{"formula": "HfTiNbSn", "sg": "P4mm", "xc": "r2SCAN+SOC", "density of states within about 0.2 eV of the Fermi level [states/eV per atom]": 0.660, "mean Fermi velocity [10⁵ m/s]": 3.872}
{"formula": "Pt2Cu5Ge (platinum copper germanide)", "sg": "Pbam", "case": "(100) slab, 5.2 Å film", "xc": "DFT-PBEsol", "remark": "doubtful", "density of states within about 0.2 eV of the Fermi level [states/eV per atom]": 0.394}
{"formula": "GeSnTe2", "case": "free-standing 2D crystal, two layers, turned 180°, Sn over Ge", "xc": "DFT-PBEsol", "density of states within about 0.2 eV of the Fermi level [states/eV per atom]": 0.211}
{"formula": "TiVNb2N2 (titanium vanadium niobium nitride)", "sg": "Imm2", "xc": "hybrid DFT (HSE06)", "density of states within about 0.2 eV of the Fermi level [states/eV per atom]": 0.457}
{"formula": "L12 Pt3Zn", "case": "on the lattice of MnPt3", "xc": "DFT-PBEsol", "density of states within about 0.2 eV of the Fermi level [states/eV per atom]": 0.847, "mean Fermi velocity [10⁵ m/s]": 4.497}
{"formula": "Al3As2InN2", "sg": "P3m1", "case": "+1% biaxial strain in the (11-20) plane", "xc": "PBEsol+D3(BJ)+SOC", "density of states within about 0.2 eV of the Fermi level [states/eV per atom]": 0.094}
{"formula": "GaIn2Sn3Sr2Zn2", "sg": "C2", "xc": "N12", "density of states within about 0.2 eV of the Fermi level [states/eV per atom]": 0.318}
{"formula": "intermetallic CdAu2Al", "sg": "P4/mmm", "xc": "DFT (r2SCAN)", "density of states within about 0.2 eV of the Fermi level [states/eV per atom]": 0.250, "mean Fermi velocity [10⁵ m/s]": 12.01, "Drude plasma energy (mean over directions) [eV]": 7.857, "Drude plasma energy (in the basal plane) [eV]": 7.962, "Drude plasma energy (along c) [eV]": 7.643, "resistivity times mean free path, ρλ (mean over directions) [10⁻¹⁶ Ω m²]": 10.61}
{"formula": "ReS3SeV", "sg": "P3m1", "xc": "rVV10", "density of states within about 0.2 eV of the Fermi level [states/eV per atom]": 0.966, "shear modulus (Hill average) [GPa]": 29.03, "Young's modulus (Hill average) [GPa]": 73.24, "elastic constant C11 [GPa]": 120.3, "elastic constant C12 [GPa]": 19.11, "elastic constant C13 [GPa]": 27.62}
{"formula": "intermetallic ScZrRuCo", "sg": "P4mm", "case": "-1.2% biaxial strain in the (100) plane", "xc": "DFT (r2SCAN)", "density of states within about 0.2 eV of the Fermi level [states/eV per atom]": 0.408, "energy relative to the unstrained cell [meV/atom]": 4.979, "mean in-plane stress, positive in tension [GPa]": -4.104}
{"formula": "Sr2Cr3As2O2", "sg": "I-4m2", "experiment": "Sr2Cr3As2O2 (I4/mmm): ordered moment = 3.1 μB (for Cr, 4 K, neutron powder diffraction)", "xc": "DFT-PBEsol", "density of states within about 0.2 eV of the Fermi level [states/eV per atom]": 0.492, "spin polarisation near the Fermi level [%]": 44.29, "largest spin moment on one atom [μB]": 2.701}
{"formula": "intermetallic LaYAuZn", "sg": "P4mm", "xc": "SCAN+rVV10", "density of states within about 0.2 eV of the Fermi level [states/eV per atom]": 0.738, "mean Fermi velocity [10⁵ m/s]": 3.692}
{"formula": "CaCu2", "sg": "Imma", "case": "on the lattice of CaAu2", "xc": "SG4", "density of states within about 0.2 eV of the Fermi level [states/eV per atom]": 0.406}
{"formula": "KMnSe2 (potassium manganese selenide)", "sg": "I-4m2", "xc": "DFT (LDA)", "density of states within about 0.2 eV of the Fermi level [states/eV per atom]": 0.396, "mean Fermi velocity [10⁵ m/s]": 3.472, "spin polarisation near the Fermi level [%]": 94.68, "largest spin moment on one atom [μB]": 3.649}
{"formula": "LaPtSn2", "sg": "P21/m", "xc": "WC", "density of states within about 0.2 eV of the Fermi level [states/eV per atom]": 0.370}
{"formula": "intermetallic TaMnIrNi", "sg": "Pmmm", "xc": "WC", "density of states within about 0.2 eV of the Fermi level [states/eV per atom]": 0.860, "mean Fermi velocity [10⁵ m/s]": 3.191, "spin polarisation near the Fermi level [%]": 7.56, "largest spin moment on one atom [μB]": 1.876, "orbital moment of the most magnetic element [μB]": 0.028}
{"formula": "Zr3Ir2RhGa3", "sg": "P-62m", "case": "(10-10) surface, 6.2 Å film", "xc": "DFT (r2SCAN)", "density of states within about 0.2 eV of the Fermi level [states/eV per atom]": 0.940}
{"formula": "intermetallic Au3AgCu2", "sg": "P4/mmm", "xc": "SG4", "density of states within about 0.2 eV of the Fermi level [states/eV per atom]": 0.302}
{"formula": "intermetallic TiAl2", "sg": "Pmmn", "case": "+1.5% biaxial strain in the (001) plane, other dimensions held", "xc": "DFT (r2SCAN)", "density of states within about 0.2 eV of the Fermi level [states/eV per atom]": 0.620, "energy relative to the unstrained cell [meV/atom]": 4.805, "mean in-plane stress, positive in tension [GPa]": 3.319}
{"formula": "ZrNiCuSi2", "sg": "I-4m2", "case": "+2.4% uniaxial strain along [100]", "xc": "DFT-PBEsol", "density of states within about 0.2 eV of the Fermi level [states/eV per atom]": 0.279, "energy relative to the unstrained cell [meV/atom]": 4.701, "uniaxial stress, positive in tension [GPa]": 4.700}
{"formula": "ScRhSi (scandium rhodium silicide)", "sg": "P-62m", "xc": "DFT (r2SCAN)", "density of states within about 0.2 eV of the Fermi level [states/eV per atom]": 0.342}
{"formula": "intermetallic TaNi6Sn", "sg": "P4/mmm", "xc": "HISS", "density of states within about 0.2 eV of the Fermi level [states/eV per atom]": 0.387}
{"formula": "intermetallic TiV2Mn", "sg": "Fm-3m", "xc": "r2SCAN+SOC", "remark": "doubtful: a missing or small moment may come from starting with too little spin, or none", "density of states within about 0.2 eV of the Fermi level [states/eV per atom]": 1.395}
{"formula": "intermetallic Mg2AuSn", "sg": "P4/mmm", "case": "(110) slab, 13.8 Å film", "xc": "MS-B86bl", "density of states within about 0.2 eV of the Fermi level [states/eV per atom]": 0.346}